Computed values

crystal, symmetry, system, lab value, functional, cell volume per atom [Å^3/atom]
PbMgSeTe, Pmm2, -, -, PET-MAD-S 1.6 (machine-learned potential), 31.0
C8H16CuN8Pt, P-1, -, "volume = 10.41 Å³/atom (298 K, diffraction)", r²SCAN+rVV10, 9.6
intermetallic ZrRhPdAu, Pmmm, +0.8% strain applied along the [010] axis, -, SOGGA, 15.8
Ba6Y3Cu6Co3O22, P2/m, -, -, r²SCAN+U, 13.1
NaLi2BrI2, I4/mmm, at 2 GPa, -, HSE, 24.9
RhCa2SbO6, P21/c, -, -, r²SCAN, 11.7
BiCu2YO2Se2, Cm, -, -, r²SCAN, 16.8
mercury zinc arsenide (HgZn4As3), R-3m, -, -, PET-OMAD-S (machine-learned potential), 19.6
Ca14NaB5N15, P4/m, -, -, r²SCAN, 14.5
intermetallic Sr6Pt2Ag, P-31m, -, -, r²SCAN, 39.8
ZrNbGe2Sb2, P4mm, -3% biaxial strain in the (001) plane, -, r²SCAN+D3(BJ), 18.9
Ce2LiO2S2, C2/m, -, -, r²SCAN, 17.2
In3N2Sb, P31m, -, -, r²SCAN, 21.0
SnAsO4F, C2/m, -, -, SevenNet-0 (machine-learned potential), 15.0
magnesium mercury nitride (Mg2HgN2), I4/mmm, -, -, GGA-PBEsol, 12.8
AlTi2CN2, I4mm, at 8 GPa, -, GGA-PBEsol, 9.0
Zn4HgSe2Te3, R3m, -1.2% strain applied along the [11-20] axis, -, Hartree-Fock, 30.3
LaAuGaAl2, Imm2, -, -, r²SCAN, 20.7
barium gallium nitride (Ba3GaN), Pnma, -, -, r²SCAN, 33.4
SnGaZn2Au4La2, C222, -, -, GGA-PBEsol, 21.3
intermetallic CaZn2AlGa, F222, -, -, HSE12, 19.3
C4H4FN3O, P21/c, at 2 GPa, "C4H4FN3O (P21/c) at ambient pressure: volume = 9.46 Å³/atom (150 K, diffraction)", rVV10, 8.5
Al2ZnIr2NiTi3, Amm2, -, -, r²SCAN, 14.6
TiTaRe2, P4/mmm, -, -, r²SCAN, 15.6
intermetallic Hg9Li, Pmmm, -, -, HSE, 24.7
Ca(Ni0.25Co0.75)2Ge2, I4/mmm, random-alloy phase, -, r²SCAN, 16.2
Mn2GaSi, I4/mmm, -, -, r²SCAN, 13.1
intermetallic Nb2GaSn3, Fdd2, -, -, PET-MAD-S 1.6 (machine-learned potential), 21.8
Sc4InN2S, P-6m2, -, -, r²SCAN, 15.8
intermetallic Co2PtAl3, P4/mmm, -, -, HSE, 12.2
TiSn7O16, C2, -, -, SevenNet-0 (machine-learned potential), 12.1
Y3MgCo, P-1, -, -, r²SCAN, 26.6